First-principles data

According to r2SCAN, the lanthanum bismuth oxide La3BiO7 in Cmcm has an electrons per atom (filled shells, Bi 6p) of 1.1, a band centre from the valence band top (filled shells, Bi 6p) of -3.88 eV, an electrons per atom (filled shells, O 2p) of 4.8 and a band centre from the valence band top (filled shells, O 2p) of -1.61 eV.
According to HSE12s, monoclinic L-histidine (C6H9N3O2) has a calculated smallest direct gap of 5.574 eV and a hole mass (harmonic mean over directions) of 3.045 m_e.
At the r2SCAN level, FePd4 intermetallic in I4/m shows a mean Bader basin volume (Fe) of 10.8 Å³ and a mean Bader basin volume (Pd) of 15.4 Å³.
At the r2SCAN with HSE06 band edges level, the Li_Mg defect in magnesium beryllium sulfide MgBeS2 in I-42d shows a transition level above valence band (0/-1) of 1.00 eV and a transition level below conduction band (0/-1) of 3.18 eV.
At the r2SCAN+SOC level, Sc6MnRh5 intermetallic in Immm shows a magnetic anisotropy constant of 0.045 MJ/m³, a magnetic anisotropy energy of 0.057 meV per magnetic atom, a magnetic anisotropy field of 0.48 T, a magnetic hardness parameter of 1.01, a bound on the energy product of 11 kJ/m³ and a spin magnetisation of 0.23 T.
According to r2SCAN with HSE06 band edges, the Li_Sr defect in pseudowollastonite-type strontium metasilicate (Wyck. 8f, x/a = 0.09, y/b = 0.24, z/c = 0.5) (remark: further charges may be stable) has a zero phonon line (electron capture at charge 0) of 4.51 eV, a relaxation energy (electron capture at charge 0) of 1.35 eV, a mean phonon energy (electron capture at charge 0) of 75 meV, a lower bound on the Huang Rhys factor (electron capture at charge 0) of 18.1, a classical barrier to nonradiative capture (electron capture at charge 0) of 1.86 eV and an emission peak if radiative (electron capture at charge 0) of 3.16 eV.
According to r2SCAN+D4, a (013) slab of P4Se5 in Pna2_1 has a surface energy of 0.19 J/m2.
According to DD-RSH-CAM, the Va_O defect in lithium rubidium molybdate in Cc has a transition level above valence band (+2/0) of 4.97 eV, a transition level below conduction band (+2/0) of 3.99 eV, a transition level above valence band (0/-1) of 8.21 eV and a transition level below conduction band (0/-1) of 0.75 eV.
According to r2SCAN, a (111) slab of manganese gallium oxide MnGaO3 in P-1 has a surface energy of 1.17 J/m2.
At the r2SCAN+rVV10 level, C6H15N3O7 in C2/c shows a formation energy of -0.55 eV/atom.
According to r2SCAN, the palladium indium bismuth antimonide Pd7InBi2Sb2 in C2/m has a states at Fermi level with spin-orbit coupling of 0.36 per eV per atom.
According to r2SCAN, HfNb3C4 in Pm-3m has a formation energy of -0.75 eV/atom.
According to PBEsol+SOC, the sodium molybdenum indium fluoride NaMoIn2F6 in Fm-3m has a largest spin moment on one atom of 2.493 μB and a largest orbital moment on one atom, in size of 0.077 μB.
At the HSE06 level, Ga2Al2BSb5 in R3m shows a density of states within about 0.2 eV of the Fermi level of 0.020 states/eV per atom.
According to r2SCAN, the lithium yttrium uranium sulfide Li4Y3US8 in R-3m has a spin polarisation of current of 99 %.
At the GW (G0W0 from r2SCAN) level, the magnesium zinc oxide MgZnO2 in P-4m2 (3 GPa) shows a calculated smallest direct gap of 4.227 eV. In experiments on MgZnO2 (alloy, P63mc), the band gap is 4.5 eV (film).
According to PBEsol, In3Al3PAs5 in P3m1 has a lowest optical phonon at the zone centre (negative if imaginary) of 33.17 cm⁻¹, a mean lattice thermal conductivity at 300 K of 16.20 W/(m K), a lattice thermal conductivity across the c axis at 300 K of 19.22 W/(m K) and a mean lattice thermal conductivity at 300 K with a single isotope of each element of 16.22 W/(m K).
At the r2SCAN+rVV10 level, the iridium indium hydride IrInH6 in C2 (remark: elastically unstable) shows an elastic constant (C46) of -0.1 GPa.
At the HSE06 level, the (100) surface of Ba2Bi2O5 in P21/c (ending in half a plane of O over Bi, from the bulk band edges) shows a surface ionization energy of 5.30 eV.
According to r2SCAN, the yttrium scandium osmium oxide YScOsO6 in P-31c has a formation energy of -2.62 eV/atom.
At the r2SCAN level, the strontium tin vanadium oxide SrSnV2O8 in P-3m1 shows an elastic constant (C11) of 148 GPa, an elastic constant (C12) of 75.6 GPa, an elastic constant (C13) of 44.0 GPa, an elastic constant (C33) of 109 GPa, an elastic constant (C44) of 21.7 GPa and an elastic constant (C14) of 12.5 GPa.
At the r2SCAN level, Sc2Mg2Zr4Nb2Al9 in R-3m shows a formation energy of -0.44 eV/atom.
At the r2SCAN+rVV10 level, AgIn2Po3I in Cm shows a states at Fermi level with spin-orbit coupling of 0.004 per eV per atom.
According to r2SCAN+SOC, Ba2Pt3AgSn4 intermetallic in P-4m2 has a density of states within about 0.4 eV of the Fermi level of 0.482 states/eV per atom.